Q: What does PBEsol ΔSCF, scaled to measurement give for pyrochlore lanthanum hafnate (Fd3̄m, cubic)?
A: The estimated energy of Ce³⁺'s lowest 4f-5d absorption is 3.52 eV.

Q: What does r²SCAN+U ΔSCF, scaled to measurement give for Ba₅(BO₃)₃(CN) (C222₁, orthorhombic)?
A: The estimated energy of Ce³⁺'s lowest 4f-5d absorption is 2.80 eV.